Calculations on NiHfF6 (space group R-3) with r²SCAN+U yield a volume of 14.2 Å³ per atom.

Calculations on Fe6CSb2 (space group P-3m1, trigonal) with DFT-r2SCAN yield a volume of 13.1 Å³ per atom.

Calculations on RbSrVF6 (space group Imma, orthorhombic) with r²SCAN+U yield a volume of 16.7 Å³ per atom.

Calculations on BaIr2Ga2 (space group I4/mmm, tetragonal) with DFT-r2SCAN yield a volume of 20.6 Å³ per atom.

Calculations on TiCoRhCu (space group Pmmm) with DFT-r2SCAN yield a volume of 12.7 Å³ per atom.

Calculations on BaZn3Ga (space group I4mm, tetragonal) with AM05 yield a volume of 21.3 Å³ per atom.

Calculations on W2Te3 (space group P21/m) with r²SCAN+rVV10 yield a volume of 25.3 Å³ per atom.

Calculations on La2Zn2BN3 (space group Pmma) with DFT-r2SCAN yield a volume of 16.2 Å³ per atom.

With DFT-r2SCAN, we obtain for Er3TlS (space group Pnma, orthorhombic) a volume of 25.0 Å³ per atom.

In the lab, MgTe (P63mc) shows a volume of 33.00 Å³/atom (diffraction). With HSE06+D3, we obtain for MgTe (space group P-3m1, trigonal) a volume of 33.0 Å³ per atom.

Experiment gives unstrained NbNi3 (Pmmn) a volume of 12.32 Å³/atom (diffraction). Calculations on NbNi3 (space group Pmmn) (+1.6% biaxial strain in the (010) plane) with PET-OMat-S (machine-learned potential) yield a volume of 12.6 Å³ per atom.

Experimentally, unstrained Pt3Sn (Pm-3m) has a volume of 16.00 Å³/atom (diffraction). Calculations on L12 Pt3Sn (space group Pm-3m) (-2% uniaxial strain along [111]) with vdW-DF-cx yield a volume of 16.3 Å³ per atom.

Calculations on FeSc7Cl12 (space group R-3) with DFT-r2SCAN yield a volume of 23.4 Å³ per atom.

With MACE-MPA-0 (machine-learned potential), we obtain for Fe5Co3PtNi (space group P4mm, tetragonal) (remark: doubtful: it relaxed to a cell whose proportions differ from the given one's by over 8%) a volume of 12.2 Å³ per atom.

With r²SCAN+rVV10, we obtain for PbGeS2 (space group R3m) a volume of 23.0 Å³ per atom.

Calculations on Mg2HfB6 (space group P6/mmm, hexagonal) with DFT-r2SCAN yield a volume of 9.7 Å³ per atom.